First-principles data

DFT-PBEsol predicts that Ga3Pt (Pm-3n) has a lowest ω_opt(Γ) (< 0 if imaginary) of 44.15 1/cm. DFT (r2SCAN) predicts that WO3 (Pm-3m) (under biaxial strain of +2.4% in the (001) plane) has a lowest ω_opt(Γ) (< 0 if imaginary) of -384.7 1/cm. DFT (r2SCAN) predicts that TiBr2 (Fm-3m) has a lowest ω_opt(Γ) (< 0 if imaginary) of 139.5 1/cm. DFT (LDA) predicts that Y3PbC (Pm-3m) has a lowest ω_opt(Γ) (< 0 if imaginary) of 91.77 1/cm. PET-OMAD-S+D3(BJ) (machine-learned potential) gives ScY2GaN4 (R-3m) a lowest ω_opt(Γ) (< 0 if imaginary) of 84.69 1/cm. rigid-ion Morse (force field) predicts that cassiterite (SnO2) (under biaxial strain of -3% in the (001) plane, other dimensions fixed) has a lowest ω_opt(Γ) (< 0 if imaginary) of 119.9 1/cm. DFT-PBEsol predicts that 2H-Si (+0.8% strain applied along the [11-20] axis) has a lowest ω_opt(Γ) (< 0 if imaginary) of 93.65 1/cm, a lattice thermal conductivity at 300 K, averaged over x, y and z of 96.81 W/(m·K), a lattice thermal conductivity perpendicular to the c axis at 300 K of 103.8 W/(m·K) and a κ_l,avg (300 K, no isotope scattering) of 101.3 W/(m·K). When unstrained Si (Fd-3m) is measured, the thermal conductivity is 156 W/(m K) (300 K, bulk). When unstrained Si (diamond, Fd-3m) is measured, the thermal conductivity is 1.5 W/(cm K). DFT-PBEsol predicts that LiMgAs (F-43m) has a lowest ω_opt(Γ) (< 0 if imaginary) of 248.3 1/cm, a lattice thermal conductivity at 300 K, averaged over x, y and z of 9.575 W/(m·K) and a κ_l,avg (300 K, no isotope scattering) of 9.753 W/(m·K). DFT-PBEsol gives gahnite (ZnAl2O4) (under 12 GPa pressure) a lowest ω_opt(Γ) (< 0 if imaginary) of 198.0 1/cm, a lattice thermal conductivity at 300 K, averaged over x, y and z of 37.77 W/(m·K) and a κ_l,avg (300 K, no isotope scattering) of 39.09 W/(m·K). Measurements on ZnAl2O4 (Fd-3m) at ambient pressure find a thermal conductivity of 27.3 W/(m K) (ceramic, 97.0% dense, xenon flash). DFT-PBE predicts that ZnIn2 (Fm-3m) has a lowest ω_opt(Γ) (< 0 if imaginary) of 101.5 1/cm. DFT (r2SCAN) gives Ru2GeTa (P4/mmm) (remark: doubtful) a lowest ω_opt(Γ) (< 0 if imaginary) of 100.3 1/cm. DFT-PBEsol predicts that MgCdS2 (P-4m2) has a lowest ω_opt(Γ) (< 0 if imaginary) of 79.48 1/cm, a lattice thermal conductivity at 300 K, averaged over x, y and z of 10.89 W/(m·K), a lattice thermal conductivity perpendicular to the c axis at 300 K of 11.92 W/(m·K), a c-axis component of the lattice thermal conductivity tensor at 300 K of 8.841 W/(m·K) and a κ_l,avg (300 K, no isotope scattering) of 11.21 W/(m·K). DFT (r2SCAN) predicts that RuPtAgTi (F-43m) has a lowest ω_opt(Γ) (< 0 if imaginary) of 134.2 1/cm. PET-OMat-S (machine-learned potential) gives AgCu2Al (P-6m2) a lowest ω_opt(Γ) (< 0 if imaginary) of 130.1 1/cm. DFT-PBEsol predicts that GaScN2 (R-3m) has a lowest ω_opt(Γ) (< 0 if imaginary) of 109.4 1/cm, a lattice thermal conductivity at 300 K, averaged over x, y and z of 4.678 W/(m·K), a lattice thermal conductivity perpendicular to the c axis at 300 K of 5.598 W/(m·K), a c-axis component of the lattice thermal conductivity tensor at 300 K of 2.839 W/(m·K) and a κ_l,avg (300 K, no isotope scattering) of 4.686 W/(m·K). DFT-PBEsol predicts that KO3Br (R3m) (under 1.5 GPa pressure) has a lowest ω_opt(Γ) (< 0 if imaginary) of 106.0 1/cm. vdW-DF predicts that ZnSiN2 (R3m) has a lowest ω_opt(Γ) (< 0 if imaginary) of 160.6 1/cm. PET-MAD-S 1.6 (machine-learned potential) gives hcp Re (under biaxial strain of -2.4% in the (0001) plane) a lowest ω_opt(Γ) (< 0 if imaginary) of 123.4 1/cm. PET-OMat-S (machine-learned potential) predicts that NiAgCu2 (I4/mmm) has a lowest ω_opt(Γ) (< 0 if imaginary) of 137.6 1/cm. MACE-MPA-0 (machine-learned potential) predicts that L10 AuCu (P4/mmm) has a lowest ω_opt(Γ) (< 0 if imaginary) of 138.2 1/cm. DFT-PBEsol gives dolomite (CaMgC2O6) a lowest ω_opt(Γ) (< 0 if imaginary) of 150.8 1/cm, a lattice thermal conductivity at 300 K, averaged over x, y and z of 6.838 W/(m·K), a lattice thermal conductivity perpendicular to the c axis at 300 K of 7.279 W/(m·K), a c-axis component of the lattice thermal conductivity tensor at 300 K of 5.958 W/(m·K) and a κ_l,avg (300 K, no isotope scattering) of 6.881 W/(m·K). Experimentally, it has a thermal conductivity of 5.5 W/(m K) (dolomite, polycrystal, 298 K), a thermal conductivity of 4.7 W/(m K) (dolomite, single crystal, in the basal plane, 298 K) and a thermal conductivity of 4.3 W/(m K) (dolomite, single crystal, along c, 298 K). DFT-PBEsol predicts that O3-LiCoO2 (under biaxial strain of +2.4% in the (0001) plane) has a lowest ω_opt(Γ) (< 0 if imaginary) of 224.9 1/cm, a lattice thermal conductivity at 300 K, averaged over x, y and z of 20.81 W/(m·K), a lattice thermal conductivity perpendicular to the c axis at 300 K of 28.20 W/(m·K), a c-axis component of the lattice thermal conductivity tensor at 300 K of 6.047 W/(m·K) and a κ_l,avg (300 K, no isotope scattering) of 21.12 W/(m·K). Experiment gives unstrained LiCoO2 (R-3m) a thermal conductivity of 4 W/(m K) (polycrystal, 280 K, steady-state). DFT-PBEsol predicts that Ba2NF (R-3m) has a lowest ω_opt(Γ) (< 0 if imaginary) of 42.01 1/cm. DFT-PBEsol gives w-BN a lowest ω_opt(Γ) (< 0 if imaginary) of 468.1 1/cm, a lattice thermal conductivity at 300 K, averaged over x, y and z of 714.6 W/(m·K), a lattice thermal conductivity perpendicular to the c axis at 300 K of 734.1 W/(m·K), a c-axis component of the lattice thermal conductivity tensor at 300 K of 675.5 W/(m·K) and a κ_l,avg (300 K, no isotope scattering) of 1332 W/(m·K). Measurements on BN (hexagonal (α-BN), P63/mmc) find a thermal conductivity of 2.9 W/(m K) (along c). Measurements on BN (hexagonal, P63/mmc) find a thermal conductivity of 400 W/(m K) (in the basal plane). Measurements on BN (phase not stated) find a thermal conductivity of 60 W/(m K) (ceramic, 298 to 373 K).